DFT results

Crystal	Space group	Case	experiment	Functional	Remark	E_f [eV per atom]
orthorhombic HfTaNiSi3	Amm2, #38	-	-	MACE-MPA-0 (machine-learned potential)	-	-0.45
YCo2Ni2Sn	Cmmm	-	-	SCAN+rVV10	-	-0.29
tetragonal scheelite BiVO4	I41/a	-	-	MS0	doubtful: it includes the strain energy of another functional's geometry	-2.03
monoclinic Sr3AsN	C2/m, #12	-	-	r2SCAN+rVV10	-	-1.08
orthorhombic ScFeO3	Pnma, #62	-	-	DFT (r2SCAN)	-	-2.67
monoclinic Ra4Al2O7	P21/c, #14	-	-	DFT (r2SCAN)	-	-2.98
SrPt3O6	Cmmm	-	-	DFT (r2SCAN)	-	-1.18
monoclinic LaAg3In2	C2/m, #12	-	-	DFT (r2SCAN)	-	-0.33
Sc4NiCu3	P4/mmm	-	-	DFT-LDA	-	-0.32
orthorhombic Ra2ZnAs2	Ibam, #72	-	-	r2SCAN+rVV10	-	-1.05
KGdBeSe3	Cmcm	-	-	r2SCAN+rVV10	-	-1.60
orthorhombic Mg5TiSn2	C222, #21	-	-	optB86b-vdW	-	-0.09
rock-salt mercury selenide	Fm-3m, #225	initially in the B1 phase	HgSe (F-43m): formation enthalpy = -46 kJ/mol, or -0.24 eV/atom (298 K, thermochemical tables)	PET-OMat-S (machine-learned potential)	-	-0.04
triclinic Tl5YBr8	P1, #1	-	-	r2SCAN+rVV10	-	-1.28
orthorhombic La2Ni8PtSi	Immm, #71	-	-	DFT (PBEsol)	-	-0.50
monoclinic CmV(PO4)2	C2, #5	-	-	r2SCAN+U	-	-2.89